With r²SCAN, we obtain for NaLi4Ag3F12 (Im-3) an E_above_hull of 11 meV per atom, an atomisation energy per atom of 3.55 eV/atom, a DOS at the Fermi level of 0.76 per eV per atom, a bare electronic specific heat coefficient γ of 36.0 mJ/(mol K²) and a calculated density of 4.63 g/cm³.
Calculations on Cu2GeS3 (copper germanium sulphide) (Imm2) with r²SCAN yield a Cp at room temperature of 138.0 J/(mol K), a heat capacity per unit mass at room temperature of 0.467 J/g·K and a molar electronic heat capacity Ce of 0.6 J/(mol K). In the lab, Cu2GeS3 (high-temperature, F-43m) shows a heat capacity of 151 J/(mol K) (300 K).
Calculations on BaGe2 (barium digermanide) (Pnma) with r²SCAN yield an isochoric heat capacity CV at T = 50 K of 37.5 J/(mol K), an isochoric heat capacity CV at T = 100 K of 57.9 J/(mol K), an isochoric heat capacity CV at T = 200 K of 69.3 J/(mol K), an isochoric heat capacity CV at T = 298 K of 72.3 J/(mol K), an isochoric heat capacity CV at T = 600 K of 74.1 J/(mol K) and an isochoric heat capacity CV at T = 1000 K of 74.7 J/(mol K).
With PBEsol+DMFT, we obtain for a slab cut parallel to the (10-10) plane of Al6 Fe1 Ga2 (≈12-Å-thick layer with the outermost Al substituted by In, indices in the ordered crystal's lattice basis) an electronic specific heat coefficient of 13.986 mJ/(mol K²).
With r2SCAN+rVV10, we obtain for O-Al glass (40 at.% Al, balance O) (remark: a learned potential made the glass) a S_vib at room temperature of 1.56 k_B per atom and a phonon zero-point energy of 91.5 meV per atom.
With r²SCAN, we obtain for Al1 C1 Fe3 (R-3m) a vibrational contribution to the entropy at 50 K of 5.0 J/(mol K), a vibrational contribution to the entropy at 100 K of 26.0 J/(mol K), a vibrational contribution to the entropy at 200 K of 73.0 J/(mol K), a vibrational contribution to the entropy at 298 K of 110.5 J/(mol K), a vibrational contribution to the entropy at 600 K of 187.5 J/(mol K) and a vibrational contribution to the entropy at 1000 K of 248.5 J/(mol K).
Calculations on Co5 La12 Pt1 (C2/m) with r2SCAN+rVV10 yield an E_above_hull of 125 meV per atom, an atomisation energy per atom of 4.61 eV/atom, a DOS at the Fermi level of 0.93 per eV per atom, a bare electronic specific heat coefficient γ of 39.6 mJ/(mol K²), a calculated density of 6.51 g/cm³ and a spin-orbit-corrected formation energy per atom of -0.059 eV/atom.
With r²SCAN, we obtain for Cu1 Ni1 Pd2 (Fm-3m) an E_above_hull of 45 meV per atom, an atomisation energy per atom of 4.21 eV/atom, a DOS at the Fermi level of 0.91 per eV per atom, a bare electronic specific heat coefficient γ of 8.60 mJ/(mol K²) and a calculated density of 10.62 g/cm³.
With r²SCAN, we obtain for Mg2C3 (C2/m) an isochoric heat capacity CV at T = 50 K of 5.0 J/(mol K), an isochoric heat capacity CV at T = 100 K of 28.0 J/(mol K), an isochoric heat capacity CV at T = 200 K of 66.5 J/(mol K), an isochoric heat capacity CV at T = 298 K of 85.5 J/(mol K), an isochoric heat capacity CV at T = 600 K of 107.5 J/(mol K) and an isochoric heat capacity CV at T = 1000 K of 117.0 J/(mol K).
With r²SCAN, we obtain for Ce2 In8 Rh1 (P4/mmm) an E_above_hull of 0.0 meV per atom, an atomisation energy per atom of 3.53 eV/atom, a DOS at the Fermi level of 0.51 per eV per atom, a bare electronic specific heat coefficient γ of 13.2 mJ/(mol K²) and a calculated density of 8.02 g/cm³. In experiments on it, the Sommerfeld coefficient is 800 mJ/(mol K²) (roughly, in the paramagnetic state, above the Néel temperature, from the heat capacity, on a single crystal).
With r²SCAN, we obtain for Ag2 Au1 Mg2 Sc2 Tl1 (P-4m2) an E_above_hull of 2 meV per atom, an atomisation energy per atom of 3.25 eV/atom, a DOS at the Fermi level of 0.48 per eV per atom, a bare electronic specific heat coefficient γ of 9.12 mJ/(mol K²), a calculated density of 8.03 g/cm³ and a spin-orbit-corrected formation energy per atom of -0.433 eV/atom.
With r²SCAN, we obtain for Ag1 Pt1 Sr4 (C2/c) an E_above_hull of 62 meV per atom, an atomisation energy per atom of 3.04 eV/atom, a DOS at the Fermi level of 0.61 per eV per atom, a bare electronic specific heat coefficient γ of 8.64 mJ/(mol K²), a calculated density of 4.63 g/cm³ and a spin-orbit-corrected formation energy per atom of -0.391 eV/atom.